{"formula": "LaIrGa", "sg": "Pnma", "xc": "r2SCAN", "stiffness matrix element C11 [GPa]": 139, "stiffness matrix element C12 [GPa]": 88.9, "stiffness matrix element C13 [GPa]": 82.2, "stiffness matrix element C22 [GPa]": 151, "stiffness matrix element C23 [GPa]": 110, "stiffness matrix element C33 [GPa]": 148}
{"formula": "Al3NiRu2", "sg": "Cmmm", "xc": "r2SCAN", "stiffness matrix element C44 [GPa]": 135, "stiffness matrix element C55 [GPa]": 139, "stiffness matrix element C66 [GPa]": 124}
{"formula": "Al5Ir4Pd", "sg": "P4/mmm", "xc": "r2SCAN", "stiffness matrix element C11 [GPa]": 425, "stiffness matrix element C12 [GPa]": 120, "stiffness matrix element C13 [GPa]": 173, "stiffness matrix element C33 [GPa]": 296, "stiffness matrix element C44 [GPa]": 127, "stiffness matrix element C66 [GPa]": 125}
{"formula": "Ba2C6MgN6O6", "sg": "R-3", "xc": "r2SCAN", "stiffness matrix element C11 [GPa]": 197, "stiffness matrix element C12 [GPa]": 46.0, "stiffness matrix element C13 [GPa]": 35.6, "stiffness matrix element C33 [GPa]": 79.2, "stiffness matrix element C44 [GPa]": 14.5, "stiffness matrix element C14 [GPa]": -8.5}
{"formula": "Ge2O7ScY", "sg": "C2", "xc": "r2SCAN", "stiffness matrix element C46 [GPa]": 29.4}
{"formula": "Y3CuZn3", "sg": "C2/m", "xc": "r2SCAN", "stiffness matrix element C44 [GPa]": 42.5, "stiffness matrix element C55 [GPa]": 22.9, "stiffness matrix element C66 [GPa]": 25.6, "stiffness matrix element C15 [GPa]": 5.5, "stiffness matrix element C25 [GPa]": 1.8, "stiffness matrix element C35 [GPa]": -4.8}
{"formula": "SrLa5Se8", "sg": "I-4", "xc": "r2SCAN+rVV10", "stiffness matrix element C16 [GPa]": 1.4}
{"formula": "Ni2PtSb6", "sg": "P-31m", "xc": "r2SCAN", "stiffness matrix element C11 [GPa]": 189, "stiffness matrix element C12 [GPa]": 56.9, "stiffness matrix element C13 [GPa]": 69.2, "stiffness matrix element C33 [GPa]": 144, "stiffness matrix element C44 [GPa]": 83.2, "stiffness matrix element C15 [GPa]": 6.0}
{"formula": "Nb14S5", "sg": "Pnma", "xc": "r2SCAN", "stiffness matrix element C11 [GPa]": 307, "stiffness matrix element C12 [GPa]": 130, "stiffness matrix element C13 [GPa]": 148, "stiffness matrix element C22 [GPa]": 324, "stiffness matrix element C23 [GPa]": 137, "stiffness matrix element C33 [GPa]": 303}
{"formula": "indium (In)", "sg": "Fddd", "xc": "r2SCAN", "stiffness matrix element C11 [GPa]": 58.9, "stiffness matrix element C12 [GPa]": 43.1, "stiffness matrix element C13 [GPa]": 25.7, "stiffness matrix element C22 [GPa]": 52.0, "stiffness matrix element C23 [GPa]": 37.2, "stiffness matrix element C33 [GPa]": 56.6}
{"formula": "Nb4Ta5Zr", "sg": "P4/mmm", "xc": "r2SCAN", "stiffness matrix element C11 [GPa]": 256, "stiffness matrix element C12 [GPa]": 125, "stiffness matrix element C13 [GPa]": 138, "stiffness matrix element C33 [GPa]": 237, "stiffness matrix element C44 [GPa]": 41.5, "stiffness matrix element C66 [GPa]": 47.4}
{"formula": "Hg2NO4", "sg": "P21/c", "xc": "r2SCAN+rVV10", "stiffness matrix element C46 [GPa]": -1.7}
{"formula": "Au2CaGeS2Se2", "sg": "C2", "xc": "r2SCAN+rVV10", "remark": "elastically unstable", "stiffness matrix element C46 [GPa]": 4.4}
{"formula": "AlRh4Si3", "sg": "R3", "xc": "r2SCAN", "stiffness matrix element C15 [GPa]": -6.6}
{"formula": "2H-molybdenum diselenide", "sg": "P63/mmc", "xc": "r2SCAN+rVV10", "stiffness matrix element C11 [GPa]": 185, "stiffness matrix element C12 [GPa]": 46.0, "stiffness matrix element C13 [GPa]": 11.4, "stiffness matrix element C33 [GPa]": 48.0, "stiffness matrix element C44 [GPa]": 15.5, "observed": "C11 = 191 GPa (single crystal, micro-Brillouin light scattering), C12 = 49 GPa (single crystal, micro-Brillouin light scattering), C33 = 54.9 GPa (femtosecond pump-probe), C44 = 17.75 GPa (Raman spectroscopy)"}
{"formula": "C6H6NNaO3S", "sg": "P21/c", "xc": "r2SCAN+rVV10", "stiffness matrix element C44 [GPa]": 10.3, "stiffness matrix element C55 [GPa]": 5.5, "stiffness matrix element C66 [GPa]": 5.9, "stiffness matrix element C15 [GPa]": -7.1, "stiffness matrix element C25 [GPa]": -1.6, "stiffness matrix element C35 [GPa]": -3.2}
{"formula": "Al10V", "sg": "Fd-3m", "xc": "r2SCAN", "stiffness matrix element C11 [GPa]": 139, "stiffness matrix element C12 [GPa]": 74.6, "stiffness matrix element C44 [GPa]": 71.8}
{"formula": "CuSc2Sn6", "sg": "Cmmm", "xc": "r2SCAN", "stiffness matrix element C44 [GPa]": 39.2, "stiffness matrix element C55 [GPa]": 43.9, "stiffness matrix element C66 [GPa]": 42.1}
{"formula": "H8N3O2P", "sg": "P21/c", "xc": "r2SCAN+rVV10", "stiffness matrix element C11 [GPa]": 58.9, "stiffness matrix element C12 [GPa]": 29.9, "stiffness matrix element C13 [GPa]": 26.3, "stiffness matrix element C22 [GPa]": 39.5, "stiffness matrix element C23 [GPa]": 14.3, "stiffness matrix element C33 [GPa]": 30.5}
{"formula": "GdAu2", "sg": "I4/mmm", "xc": "r2SCAN", "stiffness matrix element C11 [GPa]": 127, "stiffness matrix element C12 [GPa]": 80.7, "stiffness matrix element C13 [GPa]": 79.7, "stiffness matrix element C33 [GPa]": 197, "stiffness matrix element C44 [GPa]": 24.0, "stiffness matrix element C66 [GPa]": 63.8}
{"formula": "C3NSe3Y8", "sg": "R-3m", "xc": "r2SCAN", "stiffness matrix element C11 [GPa]": 194, "stiffness matrix element C12 [GPa]": 55.8, "stiffness matrix element C13 [GPa]": 54.1, "stiffness matrix element C33 [GPa]": 174, "stiffness matrix element C44 [GPa]": 72.7, "stiffness matrix element C14 [GPa]": -15.3}
{"formula": "InMnPd2", "sg": "Fm-3m", "xc": "r2SCAN", "stiffness matrix element C11 [GPa]": 149, "stiffness matrix element C12 [GPa]": 132, "stiffness matrix element C44 [GPa]": 73.8}
{"formula": "Hf7O16Ti", "sg": "P-1", "xc": "r2SCAN", "stiffness matrix element C11 [GPa]": 373, "stiffness matrix element C12 [GPa]": 168, "stiffness matrix element C13 [GPa]": 149, "stiffness matrix element C22 [GPa]": 360, "stiffness matrix element C23 [GPa]": 148, "stiffness matrix element C33 [GPa]": 256}
{"formula": "Ag3CuF6", "sg": "R-3", "xc": "r2SCAN", "remark": "elastically unstable", "stiffness matrix element C15 [GPa]": 4.0}